DFT results

## Y2Rh6BC (space group Fm-3m)
PBEsol+DMFT results
linear specific heat coefficient γ: 20.03 mJ/(mol K²)

## cubic CaVO3 (space group Pm-3m)
PBEsol+DMFT results
linear specific heat coefficient γ: 6.975 mJ/(mol K²)
observed: CaVO3 (Pnma): Sommerfeld coefficient 9.25 mJ/(mol K²) (below 20 K, by heat-pulse calorimetry, on a polycrystal)

## W-Co-Ni-Cu compound W2CoNi4Cu (space group P4/mmm)
PBEsol+DMFT results
linear specific heat coefficient γ: 45.280 mJ/(mol K²)

## Ba2CuBr6 (barium copper bromide) (space group I4/mmm)
PBEsol+DMFT results
linear specific heat coefficient γ: 6.507 mJ/(mol K²)